DFT results

Compound  Space group  Case  lab value  Method  Remark  Result
cubic VC  -  -  -  DFT-r2SCAN  -  mean Bader basin volume (V) 7.4 Å³; mean Bader basin volume (C) 10.4 Å³
C$_{18}$H$_{14}$Cl$_2$CoN$_2$  P2/c  -  -  r2SCAN+rVV10  -  electrons per atom (filled shells, C 2p) 2.8; band centre from the valence band top (filled shells, C 2p) -5.37 eV; electrons per atom (filled shells, Cl 3p) 5.6; band centre from the valence band top (filled shells, Cl 3p) -2.22 eV
amorphous Ti56Ta44 oxide  -  -  -  r2SCAN+rVV10  a learned potential made the glass  electronic dielectric constant 4.99; static dielectric constant 25.8
Y$_3$GaO$_6$  Cmc2$_1$  -  -  DFT-r2SCAN  -  lowest optical phonon at the zone centre (negative if imaginary) 93.43 cm⁻¹
SmOF  R-3m  interstitial H, in the growth that favours it most  -  r2SCAN with HSE06 band edges  -  formation energy with Fermi level at valence band top (charge +1) -1.71 eV; formation energy with Fermi level at valence band top (charge -1) 5.52 eV
CrHfNbO$_6$  P4$_2$nm  -  -  r2SCAN+U  -  Curie Weiss temperature -10 K
Y2NiGaSn5  Amm2  -  -  DFT-r2SCAN  -  shear modulus 42 GPa; Young's modulus 106 GPa
KSH  P2$_1$/m  -  -  DFT-HSE06  -  calculated band gap 4.44 eV
Li2HfTiPd2In2  P-4m2  -  -  DFT-r2SCAN  -  energy above hull 0.0 meV/atom; cohesive energy 3.94 eV/atom; density 8.63 g/cm³; formation energy with spin-orbit coupling -0.546 eV/atom
BaSrMgCl$_6$  P-31c  -  -  r2SCAN+rVV10  -  electrons per atom (filled shells, Ba 5p) 6.0; band centre from the valence band top (filled shells, Ba 5p) -10.40 eV; electrons per atom (filled shells, Cl 3p) 5.8; band centre from the valence band top (filled shells, Cl 3p) -1.00 eV
Lu$_3$Al(TeO$_6$)(BO$_3$)$_2$  R3  temperature: 300  -  Boltzmann equation in r2SCAN  -  mean lattice thermal conductivity in r2SCAN at 300 K 7.3 W/(m K); lattice thermal conductivity in its worst direction at 300 K by the Boltzmann equation in r2SCAN 6.63 W/(m K); ratio of the best direction's lattice thermal conductivity to the worst's at 300 K by the Boltzmann equation in r2SCAN 1.15; mean width of the phonons, as a share of their frequency, at 300 K by the Boltzmann equation in r2SCAN 1.16 %; share of the lattice thermal conductivity that is tunnelling between modes at 300 K by the Boltzmann equation in r2SCAN 3.52 %
SrPt2SnAs  P21/m  -  -  DFT-r2SCAN  -  lattice constant a 4.565 Å; lattice constant b 4.490 Å; lattice constant c 10.44 Å; density 10.42 g/cm³; mean distance to the nearest neighbour 2.679 Å; β of the conventional cell 90.48 °
Pt3Ni5  P4/mmm  -  -  MEAM (force field)  -  shear modulus (Hill average) 68.65 GPa; Young's modulus (Hill average) 186.1 GPa; elastic constant C11 368.1 GPa; elastic constant C12 150.0 GPa; elastic constant C13 172.7 GPa; elastic constant C33 236.6 GPa
HfW$_2$O$_8$  P-3m1  sheet, 2 monolayers  -  r2SCAN+D3(BJ)  -  cleavage energy 0.56 J/m2
hexagonal InGaO$_3$  P6$_3$/mmc  -  volume 11.42 Å³/atom (diffraction)  r2SCAN+rVV10  -  volume 11.4 Å³/atom
LaZrIr  P4/nmm  -  -  r2SCAN, with independent particles  -  film's extinction coefficient k at 365 nm 2.43; film's refractive index n at 365 nm 2.72